First-principles data

Formula  Space group  Functional  Bulk modulus [GPa]  experimental value
Y2NiRh  Amm2, no. 38  DFT-r2SCAN  91  -
La2ZrFe9  R-3m, no. 166  DFT-r2SCAN  105  -
MgMnPdAu  F-43m, no. 216  DFT-r2SCAN  114  -
Y2In3Ge3  Pmmm, no. 47  DFT-r2SCAN  70  -
TiZnAl  P63/mmc  HSE12s  118  -
Ti2Sn3  Cmce  DFT-r2SCAN  95  -
Mn3As2  C2/m, no. 12  DFT-r2SCAN  66  -
Bi2GeSe4  R3m, no. 160  r²SCAN+rVV10  35  -
manganese mononitride  P4/mmm, no. 123  DFT-r2SCAN  123  MnN (I4/mmm): bulk modulus 173 GPa (powder, X-ray diffraction in a diamond anvil cell)
La2AgP2O  C2/m, no. 12  DFT-r2SCAN  84  -
C4H6AgN3O5  Pnma  r²SCAN+rVV10  26  -
ScNb2Mn3  P4/mmm, no. 123  PET-OMat-S (machine-learned potential)  147  -
Cd14SnSe16  Cmm2  r²SCAN+rVV10  44  -
CoGaSn2Te  P4/mmm, no. 123  DFT-r2SCAN  75  -
CoNi2  I4/mmm  DFT-r2SCAN  224  -
MgCdSe2  R3m, no. 160  r²SCAN+rVV10  52  -
TiNbInC  P-6m2  DFT-r2SCAN  157  -
SmLuO2(O2)  Cm, no. 8  DFT-r2SCAN  155  -
FePdSb4  P2/m, no. 10  r²SCAN+rVV10  90  -
MnCoPt2Ni2  P2/m, no. 10  DFT-PBEsol  207  -
MnCu4ZnGa2  P4/mmm  MACE-MPA-0 (machine-learned potential)  107  -
SrCa6La  C2/m  DFT-r2SCAN  17  -
SrSbTeO6  P-31c, no. 163  DFT-r2SCAN  92  -
TiW2Cr2Co5Ge5  Imm2  DFT-r2SCAN  176  -
HfMnIn5  P4/mmm, no. 123  DFT-r2SCAN  66  -
Cs12Cu5V6O24  C2/m, no. 12  r²SCAN+U  23  -
CsTaTe3  P63/mmc, no. 194  r²SCAN+rVV10  22  -
Sc4O3N  Pm-3m, no. 221  DFT-r2SCAN  200  -
AgPF6  Fm-3m  DFT-r2SCAN  31  -
Ba3Lu4O9  R32, no. 155  SevenNet-l3i5 (machine-learned potential)  107  -
Y2Co3Ga9  Cmcm, no. 63  DFT-r2SCAN  121  -
Sr2ScPt3As4  P-4m2, no. 115  DFT-r2SCAN  97  -